Computed values

Task: estimate the r²SCAN+rVV10 result for fluorite-type SrCl2.
Answer: enthalpy of formation -2.92 eV per atom
As measured, SrCl2 (Fm-3m) has a formation enthalpy of -828.9 kJ/mol (cubic, 298 K).

Q: What does TM give for kesterite Cu2ZnSnSe4 in I-4 (remark: doubtful: it includes the strain energy of another functional's geometry)?
A: The enthalpy of formation is -0.31 eV per atom.
In experiments on it, the formation enthalpy is -392 kJ/mol, or -0.5079 eV/atom (calorimetry of direct synthesis from the elements).

Q: What does PET-MAD-S 1.6 (machine-learned potential) give for CdCuAg4 in C2/m, monoclinic?
A: The enthalpy of formation is 0.05 eV per atom.

Q: What does DFT-r2SCAN give for Zr3TlS in Cmcm, orthorhombic?
A: The enthalpy of formation is -0.86 eV per atom.

Task: estimate the r²SCAN+rVV10 result for GaH2Cl3 in Cmcm.
Answer: enthalpy of formation -0.88 eV per atom

Q: What does DFT-r2SCAN give for La6Rh20P13 in P-3, trigonal?
A: The enthalpy of formation is -1.13 eV per atom.

Task: estimate the DFT-r2SCAN result for Ba2PdZn4Ga3 in P-4m2.
Answer: enthalpy of formation -0.41 eV per atom

Task: estimate the DFT (LDA) result for Bi2Sb4SeTe8 in C2/m, monoclinic (remark: doubtful: it includes the strain energy of another functional's geometry).
Answer: enthalpy of formation -0.17 eV per atom

Task: estimate the DFT-r2SCAN result for orthorhombic Y2Mo3O12 in Pbcn, orthorhombic.
Answer: enthalpy of formation -2.72 eV per atom

Task: estimate the DFT-r2SCAN result for Ca4Pd4Ga3 in C2/c.
Answer: enthalpy of formation -0.79 eV per atom

Q: What does RPA@r²SCAN give for Ca2PtGaN in P4/mmm, tetragonal?
A: The enthalpy of formation is -0.46 eV per atom.

Q: What does DFT-r2SCAN give for Sc2AsSe in C2/m, monoclinic?
A: The enthalpy of formation is -1.76 eV per atom.

Task: estimate the r²SCAN+rVV10 result for Pd2HfTaSe6 in Cm (no spin).
Answer: enthalpy of formation -0.83 eV per atom

Task: estimate the DFT-r2SCAN result for V8Cr in I4/mmm, tetragonal.
Answer: enthalpy of formation 0.01 eV per atom

Q: What does DFT-r2SCAN give for Li2LaTbO2Se2 in P4mm, tetragonal?
A: The enthalpy of formation is -2.67 eV per atom.

Q: What does DFT-r2SCAN give for Sr4GaNbO8 in P21/c, monoclinic?
A: The enthalpy of formation is -2.99 eV per atom.

Q: What does DFT-r2SCAN give for V8Ru3Pd in P4/mmm, tetragonal (remark: doubtful)?
A: The enthalpy of formation is -0.29 eV per atom.

Task: estimate the AM05 result for UAsSe in P4/nmm, tetragonal.
Answer: enthalpy of formation -0.87 eV per atom

Task: estimate the SCAN result for In4GaAl3Sb8 in P-4m2 (remark: doubtful: it includes the strain energy of another functional's geometry).
Answer: enthalpy of formation -0.18 eV per atom

Q: What does DFT-r2SCAN give for Sc3In3Sb2Te4 in P-1, triclinic?
A: The enthalpy of formation is -0.80 eV per atom.

Q: What does DFT-r2SCAN give for Sc2In2S in R-3m, rhombohedral?
A: The enthalpy of formation is -1.03 eV per atom.

Q: What does PET-OMat-S (machine-learned potential) give for Fe4Ni3Mn in Pmmm?
A: The enthalpy of formation is 0.00 eV per atom.

Q: What does DFT-r2SCAN give for Ce3AlC in Pm-3m, cubic?
A: The enthalpy of formation is -0.33 eV per atom.

Task: estimate the DFT-r2SCAN result for Pb2Hf4N3 in P-3m1, trigonal.
Answer: enthalpy of formation -1.26 eV per atom